RbSc5Te8 (space group C2/m, No. 12); r2SCAN+rVV10; slope of Eg versus pressure -86.7 meV/GPa; theoretical band gap volume deformation potential 2.97 eV; theoretical logarithmic volume derivative of the minimum direct bandgap 2.35 eV; bulk modulus (K) 34.3 GPa
CsBC3ClF9 (space group P213); r2SCAN; slope of Eg versus pressure 107 meV/GPa; theoretical band gap volume deformation potential -1.01 eV; theoretical logarithmic volume derivative of the minimum direct bandgap -1.12 eV; bulk modulus (K) 9.4 GPa
Zn5In2S8 (space group I-4m2, No. 119); r2SCAN; slope of Eg versus pressure 64.8 meV/GPa; theoretical band gap volume deformation potential -3.86 eV; theoretical logarithmic volume derivative of the minimum direct bandgap -3.86 eV; bulk modulus (K) 59.5 GPa
Er2SiO4S (space group Cmce, No. 64); r2SCAN (remark: 4f levels left out); slope of Eg versus pressure -0.4 meV/GPa; theoretical band gap volume deformation potential 0.05 eV; theoretical logarithmic volume derivative of the minimum direct bandgap -0.18 eV; bulk modulus (K) 131 GPa
C12H10Cu2N4O8 (space group P2_1/c, No. 14); r2SCAN+rVV10; slope of Eg versus pressure 79.0 meV/GPa; theoretical band gap volume deformation potential -1.30 eV; theoretical logarithmic volume derivative of the minimum direct bandgap -1.36 eV; volume scaling exponent of the magnetic moment -0.02; bulk modulus (K) 16.5 GPa
BaMg2P2 (space group Fddd, No. 70); r2SCAN+rVV10; slope of Eg versus pressure -17.1 meV/GPa; theoretical band gap volume deformation potential 0.92 eV; theoretical logarithmic volume derivative of the minimum direct bandgap 0.87 eV; bulk modulus (K) 54.0 GPa
ordered Ba0.5Sr0.5RuO4 (space group R-3, No. 148); r2SCAN; slope of Eg versus pressure -6.6 meV/GPa; theoretical band gap volume deformation potential 0.29 eV; theoretical logarithmic volume derivative of the minimum direct bandgap 0.29 eV; volume scaling exponent of the magnetic moment 0.04; bulk modulus (K) 43.7 GPa
Y2VO4(AsO4) (space group I-4m2, No. 119); r2SCAN; slope of Eg versus pressure 9.4 meV/GPa; theoretical band gap volume deformation potential -1.28 eV; theoretical logarithmic volume derivative of the minimum direct bandgap -1.28 eV; bulk modulus (K) 137 GPa
GaCrF4 (space group C2/c); r2SCAN+U; slope of Eg versus pressure -120 meV/GPa; theoretical band gap volume deformation potential 4.74 eV; theoretical logarithmic volume derivative of the minimum direct bandgap 4.74 eV; volume scaling exponent of the magnetic moment 0.02; bulk modulus (K) 39.3 GPa
BaBi2Ga2O7 (space group C2, No. 5); r2SCAN; slope of Eg versus pressure -85.1 meV/GPa; theoretical band gap volume deformation potential 2.93 eV; theoretical logarithmic volume derivative of the minimum direct bandgap 2.37 eV; bulk modulus (K) 34.4 GPa
Li2CrTc3O8 (space group R3m, No. 160); r2SCAN+U; slope of Eg versus pressure -3.9 meV/GPa; theoretical band gap volume deformation potential 0.64 eV; theoretical logarithmic volume derivative of the minimum direct bandgap 0.39 eV; volume scaling exponent of the magnetic moment 0.10; bulk modulus (K) 165 GPa
La2FeSbO7 (space group Imma, No. 74); r2SCAN+U; slope of Eg versus pressure 8.1 meV/GPa; theoretical band gap volume deformation potential -1.39 eV; theoretical logarithmic volume derivative of the minimum direct bandgap -1.14 eV; volume scaling exponent of the magnetic moment 0.03; bulk modulus (K) 171 GPa
CuScTe2 (space group P3m1, No. 156); r2SCAN+rVV10; slope of Eg versus pressure -36.5 meV/GPa; theoretical band gap volume deformation potential 2.28 eV; theoretical logarithmic volume derivative of the minimum direct bandgap 1.04 eV; bulk modulus (K) 62.4 GPa
tetragonal LaFeAsO; r2SCAN; slope of Eg versus pressure -23.5 meV/GPa; theoretical band gap volume deformation potential 1.88 eV; theoretical logarithmic volume derivative of the minimum direct bandgap 2.01 eV; volume scaling exponent of the magnetic moment 0.51; bulk modulus (K) 80.1 GPa [lab value: bulk modulus = 100 GPa (powder)]
RbCrI3 (space group C2/c, No. 15); r2SCAN+U+rVV10; slope of Eg versus pressure -145 meV/GPa; theoretical band gap volume deformation potential 2.20 eV; theoretical logarithmic volume derivative of the minimum direct bandgap 1.71 eV; volume scaling exponent of the magnetic moment 0.11; bulk modulus (K) 15.2 GPa